| Formula | Space group | Case | measured | Method | Remark | Result |
|---|---|---|---|---|---|---|
| ZnCN2 | I-42d, tetragonal | - | volume 13.16 Å³/atom (293 K, diffraction) | HSE06 hybrid DFT | - | volume 13.4 Å³ per atom |
| KAlSe2 | C2/c, monoclinic | - | - | r2SCANh | - | volume 28.2 Å³ per atom |
| hcp Li | P63/mmc | - | - | DFT (PBE) | - | density of states within about 0.4 eV of the Fermi level 0.468 states/eV per atom |
| NaLi4LuSi2O8 | Pbcm, orthorhombic | - | - | r2SCAN, quasi-harmonic to first order | - | mean linear thermal expansion at 300 K by r2SCAN 11.5 10⁻⁶/K; mean linear thermal expansion from 300 to 1000 K by r2SCAN 13.8 10⁻⁶/K; mean Grüneisen parameter at 300 K by r2SCAN 1.25; thermal pressure coefficient at 300 K by r2SCAN 3.40 MPa/K |
| SnSb2Te4 | R-3m, rhombohedral | two-dimensional (2D) nanosheet, 2-layer slab | - | rVV10 | - | cleavage energy 0.45 J/m² |
| NbSe2Cl2 | C2/m, monoclinic | gap: HSE06, wavelength: 589, thickness: 500 | - | r2SCAN+rVV10 with independent particles and HSE06's gap | - | electronic permittivity by independent particles 6.77 |
| α-Ti | - | - | resistivity 45.35 μΩ cm (α, hexagonal close-packed, single crystal, in the basal plane, 298 K) | DFT (PBEsol) | doubtful | resistivity from phonons at 300 K (in the basal plane) 52.70 μΩ cm |
| YScInN3 | P3m1, trigonal | - | - | DFT (PBEsol) | doubtful | hole mass (harmonic mean over directions) 0.412 m_e |
| Ti5Nb8 | I4/m, tetragonal | - | - | DFT (PBEsol) | - | volume 17.1 Å³ per atom |
| BaPb2Cl6 | P321, trigonal | - | - | vdW-DF-cx | - | volume 27.0 Å³ per atom |
| Li2PdAg2 | I4/mmm, tetragonal | - | - | r2SCAN meta-GGA | - | phonon-limited resistivity at 300 K along the best direction in r2SCAN 4.57 μΩ cm |
| WSTe | - | two-dimensional (2D) nanosheet, 2L, parallel, top-layer S over bottom-layer W | - | HSE06 hybrid DFT | - | calculated smallest direct gap 0.855 eV |
| FeTeSe | Pmn21 | (100) surface, 3.8 Å film | - | PET-OMAD-S (machine-learned potential) | - | surface energy 0.89 J/m² |
| α-SnS | Pnma | - | density 5.2 g/cm³ (herzenbergite, from X-ray cell), cohesive energy 682 kJ/mol (heats of formation) | r2SCAN meta-GGA | - | density 4.90 g/cm³; energy above competing phases -79 meV/atom; cohesive energy 3.60 eV/atom |
| Mg(BF4)Br | C2/c, monoclinic | - | - | the RPA on the volume (on PBEsol's orbitals) | - | volume by the RPA 15.25 Å³ per atom |
| Li2HgSiO4 | I-42m, tetragonal | - | - | r2SCAN meta-GGA | - | bulk modulus 89 GPa |
| RbNbCl6 | R-3 | - | - | a fit to the RPA's screening (on r2SCAN's bands) | - | inverse range of the screening 1.26 Å⁻¹ |
| half-Heusler YNiSb | - | at a pressure of 4.5 GPa | - | GW (G₀W₀@PBE) | - | calculated band gap 0.91 eV |
| Sc2(CN2)3 | C2/m, monoclinic | - | - | r2SCAN+rVV10 | - | lowest optical vibration at Γ 141 cm⁻¹; highest vibration at Γ, with the longitudinal shift 2271 cm⁻¹ |
| TlNbO4 | P2/c | - | - | r2SCAN meta-GGA | - | calculated band gap 2.62 eV |
| NiAs2O6 | P-31m | - | - | DFT (PBE) | - | bulk modulus 149 GPa |
| LaAuSn | P-6m2, hexagonal | nonmagnetic calculation | - | r2SCAN meta-GGA | - | volume 26.4 Å³ per atom |
| LiBeAlN2 | P21/c | - | - | HSE06 hybrid DFT | - | calculated least direct gap 4.80 eV |
| Tl3InCl6 | R-3, rhombohedral | - | - | HSE06 with spin-orbit coupling | - | excess of the least direct gap over the band gap by HSE06 with spin-orbit coupling 0.22 eV; narrowing of HSE06's band gap by spin-orbit coupling 0.10 eV |
| CuGaO2 | Pna21, orthorhombic | - | volume 11.90 Å³/atom (293 K, diffraction) | r2SCAN meta-GGA | - | volume 11.8 Å³ per atom |
| Lu2RuZn | P4/mmm, tetragonal | - | - | r2SCAN meta-GGA | - | density 11.14 g/cm³; cohesive energy 4.54 eV/atom; states at Fermi level 0.63 per eV per atom |
| CsLi2Br3 | Cmc21 | - | - | r2SCAN+rVV10 | - | volume 29.9 Å³ per atom |
| AlSbO4 (100) | Cmmm, orthorhombic | - | - | r2SCAN+rVV10 | - | surface ionization energy 8.07 eV |
| Na2CuF4 | P21/c, monoclinic | - | - | r2SCAN+rVV10 | - | density 3.74 g/cm³; energy above competing phases -16 meV/atom; cohesive energy 3.96 eV/atom |
| Ca3SbCl3 | Pm-3m | - | - | PET-MAD-S 1.6 (machine-learned potential) | - | lowest optical phonon at the zone centre (negative if imaginary) 60.81 cm⁻¹ |
| Ni9H | P-3m1, trigonal | double counting: fixed, kelvin: 600 | - | PBEsol+DMFT at 600 K with a fixed double counting | - | magnetic ions' share of the states at the poorer edge of the gap by DMFT, taken as 0 if there is no gap or a wide band sets it 0.0 % |
| MgCN2 | P63/mmc, hexagonal | - | - | HSE06 hybrid DFT | - | net moment 0.00 μB per atom |